DFT results

| compound | symmetry | case | functional | cell volume per atom [Å³/atom] | experimental value |
|---|---|---|---|---|---|
| sodium orthoniobate | #31 | - | r2SCAN+U+rVV10 | 15.3 | Na3NbO4 (C2/m): volume 12.16 Å³/atom (20 K, diffraction) |
| ZrCoNiZn | #216 | +1% uniaxial strain parallel to [111] | PET-OMat-S (machine-learned potential) | 14.1 | - |
| C15 ZrCo2 | - | - | r2SCAN meta-GGA | 14.0 | volume 13.89 Å³/atom (diffraction) |
| Na2Al2P2S | #12 | - | r2SCAN meta-GGA | 21.3 | - |
| SrAg2F8 | #82 | - | r2SCAN meta-GGA | 14.3 | - |
| Ta2Te5 | #62 | - | r2SCAN+rVV10 | 27.7 | - |
| CaHfGeO5 | C2/c | - | r2SCAN meta-GGA | 13.3 | - |
| InAlN2 | #26 | (010) in-plane biaxial strain of -1.6% | r2SCAN-L | 12.6 | - |